Computed values

formula; space group; system; method; remark; result; measured
Mg2Ti3WN6; R3m, No. 160; -; r2SCAN; -; cell volume per atom 10 Å^3/atom; -
Pb4Ga4GeS12; P-42_1c, No. 114; -; HSE06, corrected for spin-orbit coupling; -; heat of formation -0.6 eV atom⁻¹; -
LaPd8Ga4; I4/mmm, No. 139; -; r2SCAN; -; "imaginary dielectric function ε2 (interband only) at 0.5 eV 98; imaginary dielectric function ε2 (interband only) at 0.75 eV 50; imaginary dielectric function ε2 (interband only) at 1 eV 30; imaginary dielectric function ε2 (interband only) at 1.25 eV 26; imaginary dielectric function ε2 (interband only) at 1.5 eV 23; imaginary dielectric function ε2 (interband only) at 2 eV 18"; -
CuPdZr2F11; C2/m, No. 12; -; r2SCAN; -; volumetric mass density 4.22 g/cm^3; -
Hg3SeTe2; P3m1; neutral Hg-on-Se antisite (site 2 of 2), 36-atom cell, from the pure elements; SevenNet-0 (machine-learned potential); -; formation enthalpy 0.7 eV; -
BaFe12O19; P6_3/mmc, No. 194; -; r2SCAN+U; -; "VB effective density of states at 300 K 1.9e+20 per cm³; spacing between the uppermost valence band and the next one of like spin 0.00 eV; E_VBM − E_VBM(opposite spin) 0.36 eV"; -
C4H14F2N2O10P2U2; P-1, No. 2; -; r2SCAN+rVV10; -; "P a-axis RMS displacement at 298 K 0.147 Å; square root of the b-axis mean-square displacement of P at 298 K 0.092 Å; root-mean-square displacement of phosphorus along the c axis at 298 K 0.118 Å; O a-axis RMS displacement at 298 K 0.163 Å; square root of the b-axis mean-square displacement of O at 298 K 0.138 Å; root-mean-square displacement of oxygen along the c axis at 298 K 0.167 Å"; -
Sr2Sc2(B2O5)(BO3)2; P-1; B vacancy, site 2i at 0.15 0.84 0.9; r2SCAN with HSE06 band edges; -; "ε(+/2+) − Ev 0.45 eV; Ec − ε(+/2+) 6.02 eV; ε(0/+) − Ev 1.35 eV; Ec − ε(0/+) 5.11 eV; ε(-/0) − Ev 2.07 eV; Ec − ε(-/0) 4.40 eV"; -
P42/mnm MgF2(110) on I-42d CdGeAs2(101); -; -; r2SCAN+rVV10; -; "interface separation energy 0.39 J/m²; minimum interfacial distance 2.39 Å; interfacial dipole energy -0.02 eV"; -
O3-NaScO2; R-3m; -; r2SCAN; -; heat of formation -3.1 eV atom⁻¹; -
Ba2SrYO4; P2/m, No. 10; -; r2SCAN; -; "real part ε1 of the complex permittivity for 633 nm light 0.68; Im(ε) at 633 nm 0.76"; -
SbAsSe3; Pnma; interstitial As; r2SCAN+rVV10 with HSE06 band edges; further charges may be stable; "ε(+/3+) − Ev 0.80 eV; Ec − ε(+/3+) 0.13 eV"; -
K2BeF4; Pnma; -; r2SCAN; -; "mean on-site interatomic force constant (IFC) for K 45 N/m; mean on-site interatomic force constant (IFC) for Be 316 N/m; mean on-site interatomic force constant (IFC) for F 123 N/m"; -
C2H8N6NiS2; P21/c; -; r2SCAN+rVV10; -; "energy above the hull (EAH) 165 meV atom⁻¹; crystal binding energy relative to isolated atoms 4.02 eV atom⁻¹; volumetric mass density 2.15 g/cm^3"; -
LaScRhSi2; I-4m2, No. 119; Sn_Si center, 1 in every 10 substituted; optPBE-vdW; -; electronic DOS in a window of about ±0.4 eV centered on the Fermi energy 0.449 states/eV per atom; -
Ca2N2F; C2/c, No. 15; 300 K; r2SCAN; "metallic, and in good metals electrons carry most of the heat; the lattice part leaves out scattering by electrons, so may be too high"; "a-axis phonon thermal conductivity κph 6.3 W/(m K); κL along b 7.4 W/(m K); c-axis lattice thermal conductivity 9.6 W/(m K)"; -
Ta2BC; Cmcm, No. 63; -; r2SCAN+DMFT at 600 K with a fixed double counting; -; magnetic-ion character at the poorer band edge in DMFT, set to 0 if gapless or if a wide band determines the gap 0.00 %; -
BaIrZnGa2; P4/mmm; -; r2SCAN; -; "plasma frequency 2.88 eV; root mean square (RMS) electron velocity on the Fermi surface 3.41 ×10⁵ m/s; ρλ 21.9 ×10⁻¹⁶ Ω m²; ωp,min 2.83 eV; maximum Drude plasma frequency 2.90 eV; best-axis ρλ 21.0 ×10⁻¹⁶ Ω m²"; -
Hf2PdSi2; Immm; -; r2SCAN; -; "plasma frequency 4.59 eV; root mean square (RMS) electron velocity on the Fermi surface 5.33 ×10⁵ m/s; ρλ 12.9 ×10⁻¹⁶ Ω m²; ωp,min 3.84 eV; maximum Drude plasma frequency 5.05 eV; best-axis ρλ 10.7 ×10⁻¹⁶ Ω m²"; -
R-3m BaSiF6 (11-20) contacted by P6_3/mmc Nb2AlC (10-10); -; -; r2SCAN+rVV10 with HSE06 band edges; this method failed a lab check: a barrier's change between two metals on one substrate; "Schottky barrier to the conduction band 3.08 eV; Schottky barrier to the valence band 7.24 eV"; -
MgPd3B; P4/mbm, No. 127; -; r2SCAN; -; "average Mg Bader charge 1.60 e; average Pd Bader charge -0.58 e; average B Bader charge 0.13 e"; -
La2AuSi; P2_1/m, No. 11; -; r2SCAN; -; "Si 3p orbital occupancy per atom 3.1; occupied Si 3p band centre relative to EF -1.83 eV"; -
Immm K2PtS2 (011) on top of I4_1/a BaMoO4 (001); -; -; r2SCAN+rVV10 with HSE06 band edges; -; "ΔEv (K2PtS2 relative to BaMoO4) 3.50 eV; ΔEc (K2PtS2 relative to BaMoO4) 0.383 eV"; -
CoCuAs; P4/nmm, No. 129; -; MACE-MPA-0 (machine-learned potential); -; "elastic tensor component C11 178.9 GPa; elastic tensor component C12 82.83 GPa; elastic tensor component C13 77.76 GPa; elastic tensor component C33 209.5 GPa; elastic tensor component C44 -30.85 GPa"; -
(101)-oriented LaFe4Al8 surface; I4/mmm, No. 139; outermost layer Al, subsurface LaFe2Al2; r2SCAN; -; E_vac − EF 3.8 eV; -
CoMnN2; I-42d; -; r2SCAN; -; heat of formation -0.2 eV atom⁻¹; -
Zr3Fe; Pnma, No. 62; -; r2SCAN; -; cell volume per atom 20 Å^3/atom; Zr3Fe (Cmcm): volume 20.09 Å³/atom (diffraction)
tetragonal MnCuAs; P4/nmm, No. 129; -; r2SCAN; -; "phonon free energy at 50 K 26 meV atom⁻¹; phonon free energy at 100 K 21 meV atom⁻¹; phonon free energy at 200 K -1 meV atom⁻¹; phonon free energy at 298 K -34 meV atom⁻¹; phonon free energy at 600 K -179 meV atom⁻¹; phonon free energy at 1000 K -431 meV atom⁻¹"; -
(10-1)-oriented Cu2MoO5 surface; C2/m, No. 12; -; r2SCAN; -; surface energy 0.3 J/m²; -
LaAuGa; Pnma, No. 62; -; r2SCAN; -; "CIELAB lightness L* 78; colour parameter a* -4; b* value 4; chroma C* 6"; -
LiCoCrO4; C2/c, No. 15; -; HSE06; -; calculated band gap 1.9 eV; -
CuNi9O10; P-1; -; r2SCAN+U; -; "single-axis rms displacement u_rms (Cu, 0 K) 0.038 Å; single-axis rms displacement u_rms (Ni, 0 K) 0.038 Å; single-axis rms displacement u_rms (O, 0 K) 0.054 Å"; -